Simulation summary

crystal, symmetry, method, result, expt.
triclinic RbAlW2O8 (rubidium aluminum tungsten oxide), P-1, HSE06 hybrid DFT, computed minimum vertical gap between the valence and conduction bands 5.67 eV, -
orthorhombic Pb2Fe2O5 (lead iron oxide), Fdd2, r2SCAN+U, computed minimum vertical gap between the valence and conduction bands 2.65 eV, -
triclinic Si5P4H10, P1, HSE06 hybrid DFT, computed minimum vertical gap between the valence and conduction bands 4.30 eV, -
Tl2WO3F2, Pmm2, r2SCAN meta-GGA, computed minimum vertical gap between the valence and conduction bands 3.81 eV, -
monoclinic CrVF4 (chromium vanadium fluoride), P2_1/c, r2SCAN+U, computed minimum vertical gap between the valence and conduction bands 2.05 eV, -
rhombohedral In2ZnS4, R3m, HSE06 hybrid DFT, computed minimum vertical gap between the valence and conduction bands 1.04 eV, "optical gap = 2.99 eV (from a fit that assumes a direct allowed transition, at 91 K, by optical absorption, on a single crystal)"
tetragonal ScF3 (scandium fluoride), P4/mbm, r2SCAN meta-GGA, computed minimum vertical gap between the valence and conduction bands 7.03 eV, -
monoclinic YPb2SbO6, C2/c, HSE06 hybrid DFT, computed minimum vertical gap between the valence and conduction bands 4.02 eV; density 8.28 g/cm^3; energy above the convex hull of competing phases 27 meV per atom, -
cubic Ba2PtHfO6 (barium platinum hafnium oxide), Fm-3m, HSEsol, computed minimum vertical gap between the valence and conduction bands 3.63 eV; density 9.32 g/cm^3; energy above the convex hull of competing phases -19 meV per atom, -
LiMnAlAs2, P-4m2, r2SCAN meta-GGA, computed minimum vertical gap between the valence and conduction bands 1.76 eV, -
Rb2GaCrI6, P-1, HSE06 hybrid DFT, computed minimum vertical gap between the valence and conduction bands 1.33 eV, -
Sn2P2Se6, P21/c, HSE06 hybrid DFT, computed minimum vertical gap between the valence and conduction bands 1.88 eV, band gap = 1.73 eV (single crystal)
NaPb2BrF4, P4/mmm, HSE06 hybrid DFT, computed minimum vertical gap between the valence and conduction bands 4.12 eV, -
rhombohedral NaLaS2 (sodium lanthanum sulfide), R-3m, HSE06 hybrid DFT, computed minimum vertical gap between the valence and conduction bands 3.81 eV, -
tetragonal Sr2KI4Br, I4/mcm, HSE06 hybrid DFT, computed minimum vertical gap between the valence and conduction bands 4.60 eV, -
monoclinic UTeO6, P2_1/c, HSE06+D3, computed minimum vertical gap between the valence and conduction bands 4.52 eV; density 6.12 g/cm^3; energy above the convex hull of competing phases 101 meV per atom, -
AuInSnTe4, I-4, r2SCAN+rVV10, computed minimum vertical gap between the valence and conduction bands 0.35 eV, -
tetragonal Rh2Hf2SiTe, P-4m2, HSE06 hybrid DFT, computed minimum vertical gap between the valence and conduction bands 1.33 eV, -
rhombohedral SnAg2TeI2, R3m, HSE06 hybrid DFT, computed minimum vertical gap between the valence and conduction bands 1.61 eV, -
orthorhombic Bi2O2S, Pnnm, HSE06 hybrid DFT, computed minimum vertical gap between the valence and conduction bands 2.04 eV, -
tetragonal KAgF2 (potassium silver fluoride), I4_1/amd, HSE06 hybrid DFT, computed minimum vertical gap between the valence and conduction bands 3.91 eV, -
rhombohedral TlSbO3, R-3, HSE06 hybrid DFT, computed minimum vertical gap between the valence and conduction bands 3.81 eV; density 6.07 g/cm^3; energy above the convex hull of competing phases -126 meV per atom, -
CsLuSe2, R-3m, r2SCAN meta-GGA, computed minimum vertical gap between the valence and conduction bands 2.87 eV, -
orthorhombic Cr6ThO8 (chromium thorium oxide), Cmmm, HSE06 hybrid DFT, computed minimum vertical gap between the valence and conduction bands 2.98 eV; density 5.96 g/cm^3; energy above the convex hull of competing phases 91 meV per atom, -